## Ni₂AlSi [#225], on the lattice of Ru2AlSi
PBEsol+DMFT results
Sommerfeld constant: 3.368 mJ/(mol K²)

## Ni₂TeSe₃ [#12]
PBEsol+DMFT results
Sommerfeld constant: 8.118 mJ/(mol K²)

## NiAl [#59]
PBEsol+DMFT results
Sommerfeld constant: 2.628 mJ/(mol K²)

## L12 ScRh₃(111), 4.5 Å film
PBEsol+DMFT results
Sommerfeld constant: 17.032 mJ/(mol K²)

## Ta₂MoN₃(010) [#26], 8.9 Å film
PBEsol+DMFT results
Sommerfeld constant: 11.844 mJ/(mol K²)

## Hf₃TiCu₂ [#38]
PBEsol+DMFT results
Sommerfeld constant: 7.044 mJ/(mol K²)

## Mo₃WO₆ [#146]
PBEsol+DMFT results
Sommerfeld constant: 2.10 mJ/(mol K²)

## rutile RuO₂
PBEsol+DMFT results
Sommerfeld constant: 13.329 mJ/(mol K²)
expt.: Sommerfeld coefficient = 5.13 mJ/(mol K²) (from 1.1 to 10 K, from the heat capacity, on a single crystal)

## FeV₂S₆ [#12], -1% uniaxial strain along [010]
PBEsol+DMFT results
Sommerfeld constant: 9.216 mJ/(mol K²)

## MgCuO₂ [#123]
PBEsol+DMFT results
Sommerfeld constant: 5.020 mJ/(mol K²)

## MnFe4Ni2Ga [Amm2]
PBEsol+DMFT results
Sommerfeld constant: 101.36 mJ/(mol K²)

## TiTa₂Si₂ [#127]
PBEsol+DMFT results
Sommerfeld constant: 3.000 mJ/(mol K²)